Simulation summary

compound; space group; functional; remark; result; lab value
NaAuTe2; P21/c; r2SCAN+rVV10; -; "calculated least direct gap 0.96 eV; calculated band gap with spin-orbit coupling 0.58 eV"; -
MnAl2I6Br2; C2/m; HSE; -; "calculated least direct gap 3.93 eV; calculated band gap with spin-orbit coupling 3.72 eV"; -
beryllium selenide (BeSe); P-3m1; HSE; -; "calculated least direct gap 5.14 eV; calculated band gap with spin-orbit coupling 3.64 eV; calculated least direct gap with spin-orbit coupling 4.98 eV"; "BeSe (F-43m): band gap 4.2 eV; BeSe (zincblende, F-43m): smallest direct gap 5.5 eV (direct gap at zone centre)"
B1 calcium polonide; -; r2SCAN+rVV10; -; calculated least direct gap 2.49 eV; -
C14H18Br2I2N2; P-1; r2SCAN+rVV10; -; "calculated least direct gap 2.73 eV; calculated band gap with spin-orbit coupling 2.55 eV"; -
Nd4O4Se3; Amm2; HSE; 4f levels left out; calculated least direct gap 2.23 eV; optical gap 1.9 eV (roughly, at an unstated temperature, by diffuse reflectance)
CH5ClNO3PZn; P21/c; HSE; -; "calculated least direct gap 6.79 eV; calculated band gap with spin-orbit coupling 6.65 eV"; -
PdTiO4; Cmmm; HSEsol; -; "calculated least direct gap 1.28 eV; calculated band gap with spin-orbit coupling 1.30 eV; density 5.97 g/cm³; energy above competing phases 56 meV/atom"; -
SrTh(PO4)2; C2; HSE; -; "calculated least direct gap 7.05 eV; calculated band gap with spin-orbit coupling 7.04 eV; calculated least direct gap with spin-orbit coupling 7.07 eV"; -
K3Ac2NpTe6; C2/m; r2SCAN+rVV10; -; "calculated least direct gap 1.53 eV; calculated band gap with spin-orbit coupling 1.26 eV"; -
MgBeW2N4; R3m; HSE; -; calculated least direct gap 0.81 eV; -
InAlF4; I4/mcm; HSE; -; "calculated least direct gap 4.05 eV; calculated band gap with spin-orbit coupling 3.70 eV"; -